Formula & Space group & System & experiment & Functional & Cell volume per atom [A^3/atom] \\
\hline
YAlSi & Cmcm & - & volume = 19.57 Å³/atom (diffraction) & r²SCAN & 22.0 \\
vacancy-ordered double perovskite Rb2ZrI6 & - & - & - & r2SCAN+rVV10 & 42.2 \\
Ti2W4MnCo & P-4m2 & m/n superlattice, m = 1, n = 1 & - & MACE-MPA-0 (machine-learned potential) & 14.9 \\
In2PbSnBi2 & P-6m2 & - & - & r²SCAN & 30.0 \\
Mg4Fe8SiO4(SO4)7F8 & P1 & - & - & r2SCAN+U & 12.0 \\
Tl9ThTe6 & I4/m & - & - & r2SCAN+rVV10 & 32.9 \\
Rb2Sn2BiAs & P3m1 & - & - & r2SCAN+rVV10 & 36.5 \\
RuAl (ruthenium aluminide) & Pmmn & - & RuAl (Pm-3m): volume = 13.39 Å³/atom (diffraction) & MACE-MPA-0 (machine-learned potential) & 14.2 \\
AgPdIn2Bi2 & F222 & - & - & PET-OMat-S (machine-learned potential) & 24.3 \\
B2AsSb & R3m & - & - & PBEsol & 15.7 \\
ScSiO & R-3m & - & - & TM & 14.6 \\
C16H13BN2 & P2_1 & - & - & r2SCAN+rVV10 & 9.1 \\
TlIn5S7 & P2_1/m & - & volume = 23.05 Å³/atom (diffraction) & r²SCAN & 23.7 \\
RbAmO2F2 & R-3m & +2.25% biaxial strain in the (11-20) plane & - & PBEsol & 17.5 \\
Zr2Si3As & Cmcm & - & - & r²SCAN & 17.5 \\
LiMgCu12Al2 & Imm2 & -0.8% biaxial strain in the (010) plane & - & r²SCAN & 12.0 \\